Simulation summary

[vdW-DF-C09] Ruddlesden–Popper Sr3Ti2O7, tantalum atom occupying a titanium lattice site (Ta_Ti), 1 of 4 replaced (remark: doubtful): net spin moment of the cell = 0.069 μB, largest spin moment on one atom = 0.112 μB
[HSE06] monoclinic CsAsS2 in C2/m, no. 12: theoretical band gap = 2.06 eV
[MACE-MPA-0 (machine-learned potential)] TiSe2 in Pbcn: formation energy = -0.97 eV per atom
[WC] orthorhombic HfTiNb2Ge8 in C222, no. 21: theoretical band gap = 0.00 eV
[PBE] rocksalt SnTe, under 6 GPa: volume = 29.2 Å³ per atom; vs experiment: SnTe (Fm-3m) at ambient pressure: volume 31.55 Å³/atom (diffraction)
[a study of an altermagnet's splitting in HSE06 (with r2SCAN's k-mesh correction)] monoclinic NH4Cu2F5 in Cc, no. 9 (remark: from a coarse k-mesh): mean altermagnetic splitting in HSE06 = 0.046 eV
[PBEsol] body-centered cubic Sr: density of states within about 0.2 eV of the Fermi level = 1.129 states/eV per atom, mean Fermi velocity = 2.858 10⁵ m/s, Drude plasma energy (mean over directions) = 2.555 eV, resistivity times mean free path, ρλ (mean over directions) = 30.85 10⁻¹⁶ Ω m²
[r2SCAN+rVV10] tetragonal LiHg2In in P4/mmm, no. 123: volume = 20.9 Å³ per atom
[r2SCAN] tetragonal Mg5Pd4Pt2Hg in P4mm, no. 99: density = 9.89 g/cm³, energy above competing phases = 55 meV/atom, cohesive energy = 3.74 eV/atom, states at Fermi level = 0.22 per eV per atom
[r2SCAN+U] cubic BaNi2F6 in Fm-3m, no. 225: magnetic moment = 0.00 μB per atom
[PET-OMat-S (machine-learned potential)] tetragonal RhPtRuAl3 in P4mm, no. 99: volume = 13.9 Å³ per atom
[PBEsol] tetragonal LaPd2Ga2 in I4/mmm, no. 139: theoretical band gap = 0.00 eV
[PBEsol] hexagonal LaBr3: volume = 30.2 Å³ per atom; vs experiment: volume 30.98 Å³/atom (diffraction)
[PBE] CsCl-type TaMo: density of states within about 0.4 eV of the Fermi level = 0.702 states/eV per atom, energy of mixing from Mo and Ta in the Im-3m structure = -188.4 meV/atom
[PET-OMAD-S (machine-learned potential)] orthorhombic TiNbSiGe in Cmm2, no. 35: volume = 15.5 Å³ per atom
[r2SCAN] cubic LiSr2NiH6 in Fm-3m, no. 225: density = 3.88 g/cm³, energy above competing phases = 36 meV/atom, cohesive energy = 2.89 eV/atom, states at Fermi level = 0.16 per eV per atom
[r2SCAN] tetragonal Mg9Sc2O9N2 in I4/mmm, no. 139: formation energy = -2.79 eV per atom
[HSE06] hexagonal LiPbF3 in P63, no. 173: theoretical least direct gap = 6.41 eV
[r2SCAN] U3O6F in P-1: formation energy = -3.65 eV per atom
[r2SCAN] κ-carbide Co3AlC: density = 6.97 g/cm³, cohesive energy = 5.18 eV/atom, states at Fermi level = 0.353 per eV per atom
[PBE] GdLaBr6, 2D sheet, cell parameters taken from GdYBr6: theoretical band gap = 2.44 eV
[r2SCAN] ScPd2 in Immm: magnetic moment = 0.00 μB per atom
[r2SCAN] orthorhombic LiMgVO4 in Cmcm, no. 63: formation energy = -2.60 eV per atom
[r2SCAN] monoclinic Bi2OClF3 in C2/m, no. 12: formation energy = -2.05 eV per atom